Computed values

intermetallic Ba<sub>3</sub>CaGa<sub>3</sub> [No. 194] by r²SCAN -> ΔE<sub>f</sub> -0.41 eV atom⁻¹
Mg<sub>2</sub>AgInSe<sub>4</sub> (magnesium silver indium selenide) [No. 121], -0.75% biaxial strain parallel to (100) by HSE -> calculated VBM–CBM gap 2.18 eV
intermetallic Sc<sub>4</sub>AgCu(110) [No. 123], film thickness 9.1 Å by HSE -> E<sub>vac</sub> − E<sub>F</sub> 3.23 eV
hexagonal Pd<sub>2</sub>Si by MS1 -> atomic volume 13.9 Å3/atom; vs lab value: volume 13.94 Å³/atom (diffraction)
Sr<sub>2</sub>CoScPO<sub>3</sub> [No. 129], T = 300 K by r²SCAN (remark: metallic, and in good metals electrons carry most of the heat; the lattice part leaves out scattering by electrons, so may be too high) -> a-axis lattice thermal conductivity of a single 100 nm grain 2.8 W m⁻¹ K⁻¹, single-grain lattice thermal conductivity κ<sub>l</sub> (b axis, 100 nm grain) 2.8 W m⁻¹ K⁻¹, phonon thermal conductivity in the c direction inside one 100 nm grain 0.97 W m⁻¹ K⁻¹
ordered MgBr<sub>0.5</sub>Cl<sub>1.5</sub> [No. 166], scandium-on-magnesium substitution, on the 9e position, fractional coordinates 0.5, 0, 0 by r2SCAN+rVV10 with HSE06 band edges -> E(+/0) - E<sub>VBM</sub> 4.28 eV, E<sub>CBM</sub> - E(+/0) 2.24 eV
CsCoMo2O8 [C2/m] by r2SCAN+U -> electron effective mass 2.50 mₑ
BaBi(SeO<sub>3</sub>)<sub>2</sub>Cl [No. 36] by r²SCAN -> wavenumber of the most intense Raman band 822 cm⁻¹, area percentage of the strongest Raman peak 16, scattering efficiency of the strongest Raman line 180 ×10⁻⁹ per cm per sr, Raman efficiency (total) 1100 ×10⁻⁹ per cm per sr, average electronic contribution to the dielectric constant 3.99
cubic Mg<sub>3</sub>NF<sub>3</sub> (100)/zinc-blende AlSb (110) heterojunction by r2SCAN+rVV10 with HSE06 band edges -> valence band offset ΔE<sub>v</sub> (positive if lower in AlSb) -3.03 eV, conduction band offset ΔE<sub>c</sub> (positive if lower in AlSb) 0.90 eV
Sr<sub>2</sub>NiScPO<sub>3</sub> [No. 129] by r²SCAN -> elastic constant C<sub>11</sub> 190 GPa, elastic constant C<sub>12</sub> 82.4 GPa, elastic constant C<sub>13</sub> 63.4 GPa, elastic constant C<sub>33</sub> 141 GPa, elastic constant C<sub>44</sub> 53.8 GPa, elastic constant C<sub>66</sub> 68.9 GPa
S<sub>4</sub>Tl<sub>3</sub>U [Cmmm, orthorhombic] by r2SCAN+rVV10 -> bulk modulus K 38 GPa
56Ta<sub>2</sub>O<sub>5</sub>-30Nb<sub>2</sub>O<sub>5</sub>-14Bi<sub>2</sub>O<sub>3</sub> glass (mol%) by r2SCAN+rVV10 (remark: a learned potential made the glass; this method failed its lab check; its conductivities tend to be low) -> Allen-Feldman thermal conductivity at 600 K 0.749 W m⁻¹ K⁻¹
B<sub>3</sub>Al<sub>2</sub>As<sub>4</sub>Sb [No. 160] by HSE -> lowest ω<sub>opt</sub>(Γ) (< 0 if imaginary) 57.34 cm⁻¹
SrAs<sub>2</sub>O<sub>6</sub> [No. 162], molybdenum-on-arsenic substitution by r2SCAN with HSE06 band edges -> 300 K emission peak width (FWHM) for capture of a VBM hole by the 0 charge state 0.67 eV
In<sub>2</sub>Sn<sub>2</sub>S<sub>3</sub> (indium tin sulfide) [No. 15] by HSE -> calculated VBM–CBM gap 0.00 eV
C49 ZrSi<sub>2</sub>, under an applied pressure of 15 GPa by rSCAN -> DOS within ~0.2 eV of E<sub>F</sub> 0.173 states/eV per atom
BiIn<sub>2</sub>CrS<sub>6</sub> (bismuth indium chromium sulfide) [No. 11] by r2SCAN+rVV10 -> atomic volume 23.4 Å3/atom
tetragonal Hf<sub>3</sub>Si<sub>2</sub> (100)/tetragonal ZrO<sub>2</sub> (001) by r2SCAN+rVV10 with HSE06 band edges (remark: this method failed a lab check: a barrier's change between two metals on one substrate) -> n-type barrier height 1.19 eV, p-type barrier height 4.50 eV
Pd<sub>3</sub>Ge (palladium germanide) [No. 194] by r²SCAN -> DOS within ~0.2 eV of E<sub>F</sub> 0.320 states/eV per atom
MoZrTi<sub>2</sub>O<sub>8</sub> (molybdenum zirconium titanium oxide) [No. 89] by GGA-PBEsol -> ΔE<sub>f</sub> -2.83 eV atom⁻¹
Ta<sub>5</sub>NbTe<sub>12</sub> (tantalum niobium telluride) [No. 12] by r2SCAN+rVV10 -> average Bader volume of Ta 15.7 Å³, average Bader volume of Nb 15.5 Å³, average Bader volume of Te 33.4 Å³
Sr<sub>6</sub>YAl(BO<sub>3</sub>)<sub>6</sub> [No. 148] by r²SCAN -> shortest B–O bond length 1.37 angstrom, shortest Al–O bond length 1.92 angstrom, shortest Y–O bond length 2.26 angstrom, shortest Sr–O bond length 2.52 angstrom
R-3 ZnPdF6(12-32) on C2/m In2Ge2O7(010) by r2SCAN+rVV10 -> W<sub>sep</sub> 1.21 J/m^2, smallest cross-interface atomic separation 1.88 angstrom, interfacial dipole shift 1.13 eV
GaAlTe2 [P-6m2], neutral Ga vacancy, Ga-rich by r²SCAN -> E<sub>f</sub> 1.99 eV
Ba<sub>3</sub>In<sub>2</sub>P<sub>4</sub> (barium indium phosphide) [No. 15], indium vacancy, under the most favorable growth conditions for the defect by r2SCAN+rVV10 with HSE06 band edges (remark: further charges may be stable) -> formation energy (E<sub>F</sub> = E<sub>g</sub>/2) 1.93 eV
Ba<sub>3</sub>Mg<sub>2</sub>Cu<sub>2</sub>Sb<sub>4</sub> (barium magnesium copper antimonide) [No. 164] by r2SCAN+rVV10 -> VB1–VB2 splitting 0.00 eV
Ba<sub>2</sub>Ca<sub>2</sub>P<sub>2</sub>S [No. 139] by r2SCAN+rVV10 -> bulk modulus K 44 GPa
WV2S6 [R-3] by r2SCAN+rVV10 -> DOS within ~0.2 eV of E<sub>F</sub> 0.599 states/eV per atom, shear modulus (VRH average) 35.31 GPa, E<sub>Hill</sub> 85.47 GPa, elastic stiffness c11 183.9 GPa, elastic stiffness c12 23.38 GPa, elastic stiffness c13 19.24 GPa
intermetallic Y<sub>5</sub>Pd<sub>4</sub>Ga [No. 123] by r²SCAN (remark: metallic, and in good metals electrons carry most of the heat) -> bulk/shear modulus ratio 2.62, speed of longitudinal sound waves 4.35 km/s, shear-wave speed c<sub>s</sub> 2.19 km/s, average sound velocity 2.46 km/s, Debye temperature (Θ<sub>D</sub>) 262 K, glass limit of κ<sub>lat</sub> 0.62 W m⁻¹ K⁻¹
Sc2HfRh4Zn [R-3m] by r²SCAN -> DOS(E<sub>F</sub>) (with SOC) 0.23 per eV per atom, binding energy per atom relative to free atoms (SOC included) 5.53 eV atom⁻¹
C<sub>10</sub>H<sub>12</sub>N<sub>2</sub>O<sub>4</sub>S [No. 2] by r2SCAN+rVV10 -> DOS effective mass m<sub>d</sub>* of the conduction band 3.0 mₑ, effective DOS N<sub>c</sub> (T = 300 K) 1.3e+20 cm⁻³, energy separation to the next conduction band 0.17 eV, effective hole mass 8.8 mₑ, hole density-of-states effective mass 9.0 mₑ, N<sub>v</sub> at 300 K 6.8e+20 cm⁻³
LiCa<sub>2</sub>AgCl<sub>6</sub> (lithium calcium silver chloride) [No. 146], -1% biaxial strain parallel to (0001) by optPBE-vdW -> electron effective mass 0.55 mₑ